Computed values

HfTiO4 (P21212), +3% shear strain between [100] and [010] | GGA-PBEsol | static dielectric constant: 59.3 [experiment: unstrained HfTiO4 (phase not stated): static permittivity 34.6 (ceramic, furnace-cooled (low) form)]
hexagonal Sc2Fe3As (No. 194) | r²SCAN (remark: the magnetic order is undecided) | largest atomic moment: 2.44 μB | magnetisation: 0.00 T | size of the spin polarisation at Fermi level: 0.0 % | lead of parallel spins over the best other order: -3 meV per magnetic atom
monoclinic Nb2Br7F3 (No. 5) | vdW-DF-cx | density: 3.81 g/cm³
cubic perovskite CsSrCl3 | HSE06@PBE | theoretical smallest direct gap: 6.518 eV
GaSe:Zn,Te ([Zn] = 10^17.9 cm⁻³, [Te] = 10^20.7 cm⁻³) grown at 900 °C with anion share 0.7 | VASP (PBEsol with hybrid band edges) | log10 of the holes per cm³: 14.92 | supersaturation: -0.255 eV
orthorhombic RbNaTiO3 (No. 63) | r2SCAN+rVV10 | theoretical band gap: 4.07 eV
rhombohedral AlF3 | GGA-PBEsol | shear modulus (Hill average): 62.50 GPa | Young's modulus (Hill average): 123.9 GPa | elastic constant C11: 110.2 GPa | elastic constant C12: -41.32 GPa | elastic constant C13: 28.84 GPa | elastic constant C33: 169.1 GPa
monoclinic KCu3Se2 (No. 12) | r2SCAN+rVV10 | volume: 19.7 Å³ per atom
monoclinic Li4SnS4 (No. 15) | GGA-PBEsol | theoretical band gap: 2.29 eV [experiment: Li4SnS4 (orthorhombic, Pnma): band gap 3.54 eV]
purple plague (AuAl2) (Fm-3m) | r²SCAN | resistivity at 300 K: 6.0 μΩ cm [experiment: resistivity 7.9 μΩ cm (face-centred cubic)]
Ba4ZnO2N2 (I4/mmm) | r2SCAN+rVV10 | formation energy: -1.61 eV per atom
trigonal In4Ga4S3Se5 (No. 156), +6.75% shear strain between [1-100] and [0001] | RPBE+D3 (remark: doubtful: the cell's symmetry or starting geometry may have kept it from a lower structure) | theoretical band gap: 0.68 eV
rock-salt ScBi | GGA-PBEsol | elastic constant C44: 21.38 GPa | Poisson's ratio (Hill average): 0.279 | longitudinal speed of sound in a polycrystal: 3.704 km/s | transverse speed of sound in a polycrystal: 2.051 km/s | elastic Debye temperature: 229.0 K
tetragonal Bi2ThO4F2 (No. 141) | r2SCAN+rVV10 | density: 9.61 g/cm³ | energy above competing phases: 124 meV/atom | cohesive energy: 5.37 eV/atom
cassiterite (SnO2), -2% biaxial strain in the (001) plane | PBEsol+D3 (remark: without LO-TO splitting) | highest zone-center phonon frequency: 769 cm⁻¹ [experiment: unstrained SnO2 (rutile, P42/mnm): highest zone-centre phonon 779.5 cm⁻¹ (powder, 80 K, Raman spectroscopy)]
monoclinic W2TcSbSe5 (No. 8) | optB86b-vdW | density: 8.58 g/cm³
KNa2Sb (Fm-3m) | r2SCAN, averaged at 300 K | mean hole mass: 0.928 mₑ
tetragonal LaNi2P2 (No. 139) | r²SCAN | mean linear thermal expansion at 300 K in the full quasi-harmonic approximation by r2SCAN: 7.9 10⁻⁶/K | share of the other modes' expansion at 300 K that stiffening modes cancel, by r2SCAN: 11 %
TiAl2, (010)-oriented slab, about 12 Å thick | r2SCAN+rVV10 | work function: 4.39 eV
trigonal VWOs (No. 164) | r²SCAN | net magnetic moment: 0.20 μB per atom
orthorhombic Y2ThPd (No. 62) | r²SCAN | formation energy: -0.41 eV per atom
LiPdGa2 (Fm-3m) | GGA-PBEsol | volume: 14.1 Å³ per atom [experiment: volume 13.87 Å³/atom (diffraction)]
rhombohedral Li8TlPb (No. 166), no spin | r²SCAN | shear modulus: 14 GPa | Young's modulus: 34 GPa
orthorhombic Sb2Se3 (No. 62), two-dimensional structure, 2 layers | PET-OMAD-S+D3(BJ) (machine-learned potential) | cleavage energy: 0.85 J/m²
orthorhombic NaCaCo2F7 (No. 74) | r2SCAN+U | largest atomic moment: 2.63 μB | magnetisation: 0.00 T | lead of parallel spins over the best other order: -14.7 meV per magnetic atom
rhombohedral Li2SrCa2O4 (No. 160) | r²SCAN | density: 3.57 g/cm³ | cohesive energy: 4.99 eV/atom
O3-NaScO2, at 2 GPa | GGA-PBEsol | change in volume: -1.760 %
monoclinic AcBO3 (No. 11), temperature: 300 | Boltzmann equation in PET-MAD, on a structure that the potential relaxed and DFT didn't | mean lattice thermal conductivity at 300 K by the Boltzmann equation in a learned potential: 2.49 W/(m K) | lattice thermal conductivity in its best direction at 300 K by the Boltzmann equation in a learned potential: 3.28 W/(m K) | lattice thermal conductivity in its worst direction at 300 K by the Boltzmann equation in a learned potential: 1.81 W/(m K) | ratio of the best direction's lattice thermal conductivity to the worst's at 300 K by the Boltzmann equation in a learned potential: 1.81 | mean lattice thermal conductivity with one isotope of each element at 300 K by the Boltzmann equation in a learned potential: 2.49 W/(m K) | mean width of the phonons, as a share of their frequency, at 300 K by the Boltzmann equation in a learned potential: 4.4 %
CuInO2 (R3m), (11-20) surface, 5.2 Å film | GGA-PBE | surface energy: 0.67 J/m²
tetragonal BaTa2Nb2O6 (No. 123) | r²SCAN | logarithmic mean energy of the phonons that couple in r2SCAN: 28.8 meV | product of λ and the phonons' mean square energy: 319 meV²
hexagonal ScMn6Ga4Sn2 (No. 191) | r²SCAN | density: 6.92 g/cm³ | energy above competing phases: 32 meV/atom | cohesive energy: 3.41 eV/atom | states at Fermi level: 0.53 per eV per atom
hexagonal Al10SiO17 (No. 186) | HSE | net magnetic moment: 0.00 μB per atom